[r2SCAN] InTaTi₄ (C2/m, no. 12): magnetization M = 0.00 μB/atom
[r2SCAN] Hg₄S₆Si (Cc, no. 9): ratio of bulk to shear moduli (K/G) = 2.28, longitudinal sound velocity = 3.14 km/s, transverse sound velocity = 1.65 km/s, mean sound velocity vm = 1.85 km/s, θ_Debye = 191 K, minimum lattice contribution to the thermal conductivity = 0.43 W m⁻¹ K⁻¹
[r2SCAN] Cu₅MoO₃₀Sr₁₀W₄ (I4/m, no. 87): E_form = -2.48 eV/atom
[PBEsol] SbSe2, neutral Se vacancy in a sheet, 48-atom cell: calculated E_LUMO − E_HOMO = 0.000 eV
[r2SCAN+rVV10] ZnF₂(100) [P4₂/mnm] on BP(110) [F4̄3m]: interface separation energy = 2.52 J m-2, shortest film–substrate distance = 1.47 Å, interface dipole potential = -0.33 eV
[r2SCAN+rVV10 shifted to the HSE06 gap] Cs3Li2CeCl9 (P-3m1): long-wavelength refractive index = 1.77, electronic part of the relative permittivity (εel) = 3.12, 589 nm refractive index = 1.84, birefringence in the long-wavelength limit = 0.019, double refraction for 589 nm light = 0.039, direct absorption onset at α = 1 μm⁻¹ = 2.51 eV
[PBEsol] Ba₄BrFP₂ (P2/m, no. 10): frequency of the lowest Γ-point optical mode (negative values denote imaginary frequencies) = -86.95 cm⁻¹
[r2SCAN] B₆Os₈Y₃ (Fmmm, no. 69): intraband plasma frequency = 2.97 eV, rms band velocity at the Fermi level = 2.68 ×10⁵ m/s, ρ0 × λ = 16.2 ×10⁻¹⁶ Ω m², minimum unscreened plasma frequency = 2.67 eV, ωp,max = 3.13 eV, best-axis ρλ = 15.3 ×10⁻¹⁶ Ω m²
[r2SCAN] CuNb3O8 (P21/c): elastic constant C46 = -2.5 GPa
[r2SCAN+rVV10 with HSE06 band edges] 1L-SnSe₂ supported on NbS₂ (remark: this method failed a lab check: a barrier's change between two contacts, against spectra): n-type barrier height = 0.992 eV, p-type barrier height = 0.443 eV
[PET-OMat-S (machine-learned potential)] Al₃Co₄Ge (P4/mmm, no. 123) (remark: without LO-TO splitting): highest Γ-point phonon frequency = 378 cm⁻¹
[r2SCAN + spin-orbit coupling] stannite CdCu₂GeSe₄ (remark: The undoped crystal's own electrons and holes change the coefficient by 10 μV/K or more up to 10¹⁹ per cm³ at 300 K, up to 10¹⁹ at 600 K and up to 10²⁰ at 900 K, and the second set's often at heavier doping and lower temperature too. Those values, of which some even have their sign reversed, hang on the gap, and on giving electrons and holes the same relaxation time. r2SCAN usually makes a gap too narrow. HSE06 gives these bands a gap of 0.82 eV): intrinsic electrical conductivity in the a direction divided by the relaxation time at room temperature = 0.12 ×10¹⁸ per Ω m s, intrinsic electrical conductivity in the a direction divided by the relaxation time at 600 K = 0.76 ×10¹⁸ per Ω m s, intrinsic electrical conductivity in the a direction divided by the relaxation time at 900 K = 1.9 ×10¹⁸ per Ω m s, σc/τ (undoped, 300 K) = 0.15 ×10¹⁸ per Ω m s, σc/τ (undoped, 600 K) = 0.93 ×10¹⁸ per Ω m s, σc/τ (undoped, 900 K) = 2.2 ×10¹⁸ per Ω m s
[rVV10] Br₆Mo (R3̄, no. 148): frequency of the lowest Γ-point optical mode (negative values denote imaginary frequencies) = 49.72 cm⁻¹
[r2SCAN] Pt₄Sc₄Y₅ (I4/m, no. 87): net spin magnetic moment including spin–orbit interaction = 1.02 μB per formula unit
[HSE06] NiPdGaF6 (C2/c): highest Ni on-site moment magnitude within atom-centered spheres = 1.75 Bohr magnetons, highest Pd on-site moment magnitude within atom-centered spheres = 0.83 Bohr magnetons
[r2SCAN] CaMg2P2 (P-3m1): largest phonon frequency in the Brillouin zone = 401 cm⁻¹, ωLO,max at Γ = 401 cm⁻¹, DOS-weighted average phonon frequency ωav = 235 cm⁻¹, TD derived from the average phonon frequency = 450 K, maximum phonon gap = 0 cm⁻¹, E_ZPE = 43.6 meV/atom
[r2SCAN] K2CaCeO4 (P2/m): E_form = -2.79 eV/atom
[r2SCAN] Gd₁₁O₂₄Y₅ (C2, no. 5): formation energy relative to the convex hull = 0.0 meV/atom, E_coh = 7.09 eV/atom, density ρ = 6.86 g cm⁻³
[r2SCAN+rVV10] O1-NiO₂: calculated direct band gap = 1.48 eV
[r2SCAN+rVV10] HfSe₆Ti₂ (P3̄1m, no. 162): Hf 5d partial density of states at the Fermi level per eV per Hf atom = 0.066, Ti 3d partial density of states at the Fermi level per eV per Ti atom = 0.14, Se 4p partial density of states at the Fermi level per eV per Se atom = 0.018
[HSE06] InN₃Ti₄ (P6₃/mmc, no. 194): calculated Eg = 0.00 eV
[HSE06] P₂Se₆SmTl (P2₁, no. 4) (remark: 4f levels left out): calculated direct band gap = 2.35 eV, calculated band-gap energy (incl. SOC) = 2.06 eV, calculated spin-orbit-corrected direct band-gap energy = 2.33 eV
[HSE06] AlRu (P4mm, no. 99), on the lattice of AgAl: calculated Eg = 0.00 eV [measured: unstrained AlRu (Pm-3m): band gap = 0 eV (metallic, no gap)]
[r2SCAN] ThCr2Si2-type Co₂LaP₂: slope of ln(magnetic moment) vs. ln(volume) = 0.85, bulk modulus = 120 GPa
[HSE06] Na₂S₄TiY (P2/m, no. 10): calculated direct band gap = 1.99 eV
[r2SCAN + spin-orbit coupling] C₆H₈BrN (Pnma, no. 62): valence-band spin splitting Δv = 0.00 meV, linear-in-k valence-band spin-splitting parameter = 0.00 eV Å, conduction-band spin splitting Δc = 0.00 meV, coefficient α of the linear-in-k spin splitting in the conduction band = 0.00 eV Å
[r2SCAN+rVV10] BiLaPd (P6₃/mmc, no. 194): ε2 at 0.5 eV excluding the intraband (Drude) term = 3.7, ε2 at 0.75 eV excluding the intraband (Drude) term = 2.0, ε2 at 1 eV excluding the intraband (Drude) term = 3.0, ε2 at 1.25 eV excluding the intraband (Drude) term = 39, ε2 at 1.5 eV excluding the intraband (Drude) term = 27, ε2 at 2 eV excluding the intraband (Drude) term = 20
[PET-MAD-S 1.6+D3(BJ) (machine-learned potential)] Al₄S₄SeTe (Cm, no. 8): V/N = 22.3 A^3/atom
[r2SCAN+rVV10] CrGaTe₃ (P2₁/m, no. 11): size of the Cr NMR quadrupolar coupling CQ = 9.97 MHz, highest nuclear quadrupole resonance frequency of chromium = 5.11 MHz
[r2SCAN+rVV10] P₃SbSn₂Zn₂ (C2, no. 5): calculated direct band gap = 0.66 eV
[rVV10] CaClI (C2/m, no. 12) (remark: without LO-TO splitting): highest Γ-point phonon frequency = 237 cm⁻¹
[r2SCAN shifted to the HSE06 gap] O₁₀Te₂V₂Zn (P1̄, no. 2): n(589 nm) at 37° from the a axis = 2.35, n(589 nm) at 54° from the a axis = 2.47, real part of the refractive index at 589 nm with the electric field 36° off the b axis = 2.66